Formula & Symmetry & Method & Remark & Result & experimental value \\
\hline
potassium hexachlorotechnetate(IV) & Fm-3m & DFT-HSE06 & - & electronic permittivity 3.19; refractive index 1.79; birefringence 0.000; reflectance below the gap 0.080; electronic polarisability 23.1 Å³ per formula unit & - \\
yttrium(III) fluoride & Cmcm & DFT-HSE06 & - & electronic permittivity 2.48; refractive index 1.57; birefringence 0.066; reflectance below the gap 0.050; electronic polarisability 3.77 Å³ per formula unit & YF3 (Pnma): electronic permittivity 2.397 (along b, 295 K, polarized infrared reflectance), refractive index 1.46 (at 2500 nm) \\
InAlN2 & I-42d & DFT-HSE06 & - & electronic permittivity 5.32; refractive index 2.31; birefringence 0.032; reflectance below the gap 0.156; electronic polarisability 7.17 Å³ per formula unit & - \\
matlockite-type barium chlorofluoride & - & DFT-r2SCAN & - & electronic permittivity 2.81; ionic permittivity 5.49; refractive index 1.68; birefringence 0.012; reflectance below the gap 0.064; electronic polarisability 6.32 Å³ per formula unit & refractive index 1.64 (tetragonal, single value) \\
SnO(SO4) & C2/c & DFT-HSE06 & - & electronic permittivity 2.81; refractive index 1.68; birefringence 0.066; reflectance below the gap 0.064; electronic polarisability 8.30 Å³ per formula unit & - \\
NH4FeBr3 & P1 & r2SCAN+U+rVV10 and HSE06 & - & electronic permittivity 3.30; ionic permittivity 5.18; refractive index 1.82; birefringence 0.074; reflectance below the gap 0.084; electronic polarisability 15.3 Å³ per formula unit & - \\
TaBO4 & I41/amd & PBE0 & - & electronic permittivity 4.41; lowest optical vibration at Γ 169 cm⁻¹; highest vibration at Γ, with the longitudinal shift 1197 cm⁻¹ & - \\
selenious anhydride & P4_2/mbc & r2SCAN and r2SCAN+rVV10 & - & electronic permittivity 3.92; ionic permittivity 5.98; refractive index 1.98; birefringence 0.226; reflectance below the gap 0.108; electronic polarisability 5.12 Å³ per formula unit & refractive index 1.76 (at 589 nm), size of the birefringence 0.03 (at 589 nm) \\
NaAsS2 & P2_1/c & DFT-r2SCAN & - & electronic permittivity 5.26; ionic permittivity 3.10; refractive index 2.29; birefringence 0.396; reflectance below the gap 0.154; electronic polarisability 13.2 Å³ per formula unit & - \\
RbSm2CuSe4 & Cmcm & DFT-HSE06 & - & electronic permittivity 6.20; refractive index 2.49; birefringence 0.178; reflectance below the gap 0.182; electronic polarisability 32.6 Å³ per formula unit & - \\
Ba3Al2N4 & Pnna & DFT-r2SCAN & - & electronic permittivity 5.95; ionic permittivity 22.8; refractive index 2.44; birefringence 0.058; reflectance below the gap 0.175; electronic polarisability 23.7 Å³ per formula unit & - \\
Pb3SnTe4 & P4/mmm & DFT-HSE06 & - & electronic permittivity 26.0; refractive index 5.10; birefringence 0.036; reflectance below the gap 0.452; electronic polarisability 57.3 Å³ per formula unit & Sn0.25Pb0.75Te (alloy, Fm-3m): electronic permittivity 38 (film, 300 K, infrared reflectivity) \\
BaTi3(BO3)4 & C2 & DFT-HSE06 & - & electronic permittivity 3.86; refractive index 1.96; birefringence 0.090; reflectance below the gap 0.106; electronic polarisability 25.3 Å³ per formula unit & - \\
wolframite-type MgWO4 & P2/c & DFT-HSE06 & - & electronic permittivity 3.89 & - \\
BaSrSiO4 & P212121 & DFT-HSE06 & - & electronic permittivity 3.14; refractive index 1.77; birefringence 0.028; reflectance below the gap 0.078; electronic polarisability 10.3 Å³ per formula unit & - \\
PS3F & Pc & r2SCAN and r2SCAN+rVV10 & - & electronic permittivity 3.93; ionic permittivity 0.80; refractive index 1.98; birefringence 0.182; reflectance below the gap 0.108; electronic polarisability 13.2 Å³ per formula unit & - \\
BiTiNbO6 & P1 & DFT-HSE06 & - & electronic permittivity 5.07; refractive index 2.25; birefringence 0.106; reflectance below the gap 0.148; electronic polarisability 16.6 Å³ per formula unit & - \\
Ho3GaS6 & Cmc2_1 & DFT-HSE06 & - & electronic permittivity 5.75; refractive index 2.40; birefringence 0.055; reflectance below the gap 0.169; electronic polarisability 32.9 Å³ per formula unit & - \\
SrHf(BO3)2 & R-3 & PBE0 & - & electronic permittivity 2.99; lowest optical vibration at Γ 111 cm⁻¹; highest vibration at Γ, with the longitudinal shift 1421 cm⁻¹ & - \\
Nd3AgSiS7 & P6_3 & DFT-r2SCAN & - & electronic permittivity 6.76; ionic permittivity 8.07; refractive index 2.60; birefringence 0.031; reflectance below the gap 0.197; electronic polarisability 41.7 Å³ per formula unit & - \\
MgRu2O6 & P4_2/mnm & PBEsol+U & - & electronic permittivity 15.0; ionic permittivity 12.3; refractive index 3.87; birefringence 0.302; reflectance below the gap 0.347; electronic polarisability 18.7 Å³ per formula unit & - \\
wittichenite BiCu3S3 & - & DFT-r2SCAN & - & electronic permittivity 10.3; ionic permittivity 3.69; refractive index 3.21; birefringence 0.221; reflectance below the gap 0.275; electronic polarisability 24.3 Å³ per formula unit & - \\
BaScF5 & C2/c & DFT-HSE06 & - & electronic permittivity 2.48; refractive index 1.57; birefringence 0.017; reflectance below the gap 0.050; electronic polarisability 7.51 Å³ per formula unit & - \\
DyCo(CN)6·4H2O & Cmcm & r2SCAN and r2SCAN+rVV10 & - & electronic permittivity 2.72; ionic permittivity 1.85; refractive index 1.65; birefringence 0.021; reflectance below the gap 0.060; electronic polarisability 26.2 Å³ per formula unit & - \\
Cd(OH)2 & P-3m1 & DFT-HSE06 & - & electronic permittivity 3.06; refractive index 1.75; birefringence 0.124; reflectance below the gap 0.074; electronic polarisability 4.71 Å³ per formula unit & refractive index 1.7 (at 589 nm, least principal value) \\
Bi24Nb2O41 & P222 & DFT-r2SCAN & - & electronic permittivity 5.56; lowest optical vibration at Γ 22 cm⁻¹; highest vibration at Γ, with the longitudinal shift 805 cm⁻¹; mean frequency of the polar vibrations 43 cm⁻¹ & - \\
Ba2HfS4 & I4/mmm & r2SCAN and r2SCAN+rVV10 & - & electronic permittivity 6.15; ionic permittivity 22.4; refractive index 2.48; birefringence 0.117; reflectance below the gap 0.181; electronic polarisability 28.8 Å³ per formula unit & - \\
ZnBe2Se3 & Cc & DFT-r2SCAN & - & electronic permittivity 5.86; ionic permittivity 2.43; refractive index 2.42; birefringence 0.019; reflectance below the gap 0.173; electronic polarisability 16.7 Å³ per formula unit & - \\
Ca2GaAlO5 & Ima2 & DFT-r2SCAN & - & electronic permittivity 3.42; ionic permittivity 8.75; refractive index 1.85; birefringence 0.054; reflectance below the gap 0.089; electronic polarisability 11.1 Å³ per formula unit & - \\
lutetium orthoaluminate & I4/mcm & DFT-r2SCAN & has imaginary modes & electronic permittivity 4.02; refractive index 2.00; birefringence 0.098; reflectance below the gap 0.112; electronic polarisability 5.87 Å³ per formula unit; highest polar longitudinal frequency 871 cm-1 & LuAlO3 (Pnma): refractive index 1.94 (single crystal, at 365 nm, Ce-activated) \\
C6H3KN2O4 & Cc & DFT-HSE06 & - & electronic permittivity 2.59; refractive index 1.61; birefringence 0.336; reflectance below the gap 0.054; electronic polarisability 14.7 Å³ per formula unit & - \\
CuPt2F12 & P-1 & DFT-HSE06 & - & electronic permittivity 5.46; refractive index 2.34; birefringence 1.325; reflectance below the gap 0.161; electronic polarisability 25.6 Å³ per formula unit & - \\